Within r2SCAN with HSE06 band edges, the point defect Hᵢ in rutile magnesium fluoride (in the growth that favours it most) (remark: further charges may be stable) is found to have a formation energy (charge +1, Fermi level at VBM) of -2.85 eV, a formation energy (charge 0, Fermi level at VBM) of 3.84 eV and a formation energy (charge -1, Fermi level at VBM) of 10.49 eV.
Within HSE06, AlSiP₃ (space group Pnma) is found to have a high-frequency relative permittivity of 11.4, a refractive index n of 3.38, an optical anisotropy Δn of 0.125, a sub-bandgap reflectance of 0.295 and an electronic polarizability volume of 16.5 Å³ per formula unit.
Within HSE06, the Ga_Zr–Al_Zr complex in m-zirconia (remark: the host may rearrange around Al_Zr–Ga_Zr(+2)) is found to have a net spin moment at charge +2 of 2 μ_B.
The point defect N_O in PZT 20/80 (Pb₅ZrTi₄O₁₅) (space group Cmm2) (site 8f at 0.25 0.35 0.35) was studied in r2SCAN with HSE06 band edges, where its 0–0 transition energy for electron capture starting from charge state 0 equals 2.64 eV, its relaxation energy E_rel (electron capture, initial charge 0) equals 0.88 eV, its ⟨ħω⟩ (e⁻ capture, initial q = 0) equals 54 meV, its lower-bound estimate of the Huang–Rhys parameter S for electron trapping in charge state 0 equals 16.4, its classical ΔE_b for nonradiative electron capture at charge 0 equals 0.87 eV and its free-to-bound emission peak (radiative electron capture, initial q = 0) equals 1.75 eV.
Within PBEsol, Ti6O (space group P-31m) is found to have an atomic volume of 14.8 Å³ per atom. Measurements on it find a volume of 15.43 Å³/atom (diffraction).
Pd6AuPt (space group P4/mmm) was studied in PET-MAD-S 1.6 (machine-learned potential), where its heat of formation equals -0.04 eV/atom.
Li₂CdSiS₄ (space group Pmn2₁) was studied in r2SCAN, where its root-mean-square displacement of silicon atoms along a at 298 K equals 0.094 Å, its r.m.s. amplitude of vibration of silicon parallel to the b axis at 298 K equals 0.098 Å, its rms displacement of Si along c at 298 K equals 0.099 Å, its root-mean-square displacement of sulfur atoms along a at 298 K equals 0.112 Å, its r.m.s. amplitude of vibration of sulfur parallel to the b axis at 298 K equals 0.113 Å and its rms displacement of S along c at 298 K equals 0.113 Å.
Within r2SCAN with HSE06 band edges, C on O's site in Y3CuO6 (space group P-1) (site 2i at 0.15 0.29 0.39) (remark: further charges may be stable) is found to have a 0–0 transition energy for hole capture starting from charge state +1 of 1.44 eV, a Franck-Condon shift d_FC for capture of a hole by a center of charge +1 of 0.55 eV, an average phonon energy ⟨ħω⟩ for hole trapping at a defect of charge +1 of 65 meV, a lower bound on the Huang–Rhys factor S for hole capture in charge state +1 of 8.4, a classical hole capture barrier (q = +1) of 0.36 eV and a luminescence peak if a centre of charge +1 captures a hole radiatively of 0.89 eV.
SnGe₂O₆ (space group P4₂/mnm) was studied in r2SCAN+rVV10, where its energy separation to the next conduction band at the CBM equals 3.08 eV, its smallest separation ΔE_min to the next band for near-edge hole states equals 0.41 eV, its hole effective mass in the lightest direction equals 1.33 m0, its m_h* along the heaviest direction equals 1.91 m0, its magnitude of the exchange splitting of the valence band edge equals 0.00 eV and its VB1–VB2 splitting at the VBM equals 0.80 eV.
Y₃PdIn₃Ge₂ (space group P-62m) was studied in r2SCAN, where its absolute value of eQV_zz/h at the germanium nucleus equals 50.6 MHz and its highest ν_NQR(Ge) equals 8.44 MHz.
Within r2SCAN with HSE06 band edges, the point defect Rbᵢ in RbZn₂(HPO₄)(PO₄) (space group P-1) (in the growth that favours it most) (remark: further charges may be stable) is found to have a ΔH_f (E_F = E_VBM + E_g/2) of 1.33 eV.
The point defect C_Sb in Cs₃Al₂Sb₃ (space group P2₁/m) (site 2e at 0.32 0.25 0.46, in the growth that favours it most) was studied in r2SCAN+rVV10 with HSE06 band edges (remark: further charges may be stable), where its ΔH_f (E_F = E_VBM + E_g/2) equals 1.70 eV.
FeMo₂S₄ (space group C2/c) was studied in r2SCAN, where its calculated energy band gap equals 0.30 eV.
The point defect Ni_Y in LaY₇O₁₂ (space group C2/c) (site 8f at 0.22 0.25 0.72, in the growth that favours it most) was studied in r2SCAN with HSE06 band edges (remark: further charges may be stable), where its formation energy (charge 0, Fermi level at VBM) equals 2.64 eV, its formation energy (charge -1, Fermi level at VBM) equals 4.54 eV and its formation energy (charge -2, Fermi level at VBM) equals 8.61 eV.
Within HSE06, PbMgCd₄O₂(OH)₆F₄ (space group Pm) is found to have a calculated smallest direct gap of 2.83 eV and a bandgap calculated with spin–orbit coupling (SOC) of 2.74 eV.
Within r2SCAN, YCu2Ge2 (space group P4/nmm) is found to have an average interband ε₂ between 800 and 2500 nm of 27.
Within r2SCAN+U, zincochromite (zinc chromite) is found to have an electron effective mass m_n* (density of states) of 1.2 m0, a N_c at 300 K of 3.3e+19 cm⁻³, an energy separation to the next conduction band of the same spin of 0.05 eV, a hole effective mass of 3.9 m0, a m_h* (DOS) of 4.7 m0 and an effective valence band density of states (300 K) of 2.6e+20 cm⁻³.
Within PBEsol+DMFT, LaNiAl₃ (space group I-4m2) is found to have a largest local d moment surviving at long times in the paramagnet of 0.093 μ_B, a largest unscreened (instantaneous) d-shell local moment of 0.988 μ_B and a mass enhancement m*/m of 1.160.
Within r2SCAN+rVV10 with HSE06 band edges, cubic NbRuSb(110) covered by tetragonal silver aluminum sulfide (101) is found to have a VBM of AgAlS₂ relative to NbRuSb of -1.56 eV and a CBM of AgAlS₂ relative to NbRuSb of 0.639 eV.
Within HSE06, MnScInS₃ (space group Pnma) is found to have a calculated energy band gap of 1.45 eV.
Holes in ScHCl (space group R-3m) was studied in r2SCAN + spin-orbit coupling (remark: The undoped crystal's own electrons and holes change the coefficient by 10 μV/K or more up to 10²⁰ per cm³ at 300 K, up to 10²¹ at 600 K and up to 10²¹ at 900 K, and the second set's often at heavier doping and lower temperature too. Those values, of which some even have their sign reversed, hang on the overlap, and on giving electrons and holes the same relaxation time. r2SCAN can close a real gap. HSE06 gives these bands no gap), where its maximum PF/τ at 300 K equals 0.24 ×10¹⁰ W/(m K² s), its maximum PF/τ at 600 K equals 0.11 ×10¹⁰ W/(m K² s) and its maximum PF/τ at 900 K equals 0.0096 ×10¹⁰ W/(m K² s).
Within r2SCAN, the (01-11) facet of Cs₂TcF₆ (space group P-3m1) (2 F termination above F, from the bulk band edges) is found to have an E_vac − E_CBM of 3.46 eV.
Within r2SCAN+rVV10 with HSE06 band edges, bismuth telluride/phosphorene bilayer is found to have a CBM of Bi₂Te₃ relative to phosphorene of -1.19 eV.
Ti₄ZnSiN₂ (space group P-6m2) was studied in r2SCAN, where its n(Ti 3d) per atom summed over filled states equals 2.8, its occupied Ti 3d band center relative to the Fermi level equals -2.69 eV, its n(Zn 3d) per atom summed over filled states equals 9.9, its occupied Zn 3d band center relative to the Fermi level equals -6.96 eV, its n(Si 3p) per atom summed over filled states equals 2.9 and its occupied Si 3p band center relative to the Fermi level equals -3.77 eV.
Within r2SCAN, Nb₂MnRu (space group Fm-3m) is found to have a calculated energy band gap of 0.00 eV.
Within PBEsol, the (001) facet of Fe₃Co₄ (space group I4/mmm) (9.8 Å film) is found to have a work function φ of 4.17 eV.
GaAl₂P₂As (space group P3m1) (-1% uniaxial strain along [11-20]) was studied in r2SCAN, where its lattice parameter along the a axis equals 3.913 Å, its unit cell dimension c equals 9.598 Å, its mass per unit volume equals 3.422 g/cm³, its mean nearest-neighbour (NN) spacing equals 2.377 Å, its minimum first-shell distance around Ga equals 2.378 Å and its distance from gallium to the furthest atom in its first coordination sphere equals 2.449 Å.
Within r2SCAN + spin-orbit coupling, electrons in AgGa3As2Se2 (space group P-4m2) (remark: The undoped crystal's own electrons and holes change the coefficient by 10 μV/K or more up to 10¹⁸ per cm³ at 900 K, and the second set's often at heavier doping and lower temperature too. Those values hang on the gap, and on giving electrons and holes the same relaxation time. r2SCAN usually makes a gap too narrow. HSE06 gives these bands a gap of 0.87 eV) is found to have a maximum PF/τ at 600 K with a Seebeck coefficient of at least 100 μV/K in magnitude of 2.7 ×10¹⁰ W/(m K² s).
Within r2SCAN, the (001) facet of Hf₃CoIr₂Bi₃ (space group Imm2) (no spin) (remark: may be polar) is found to have a surface energy γ of 1.71 J m-2.
C₉H₁₀N₂S (space group P-1) was studied in r2SCAN+rVV10, where its atomic volume equals 9.1 Å³ per atom. Measurements on it find a volume of 9.84 Å³/atom (293 K, diffraction).
Within r2SCAN+rVV10 with HSE06 band edges, cubic germanium telluride (100) with a hexagonal magnesium(0001) overlayer, coincidence cell 2 (remark: this method failed a lab check: a barrier's change between two metals on one substrate) is found to have a Schottky barrier Φ_n of 0.295 eV and a Schottky barrier Φ_p of -0.0139 eV.
Zn₇FeScO₁₀ (space group R3m) (start: HSE06) was studied in DFT (HSE06), where its energy gap E_g of the HSE06 starting point for one-shot GW equals 2.82 eV.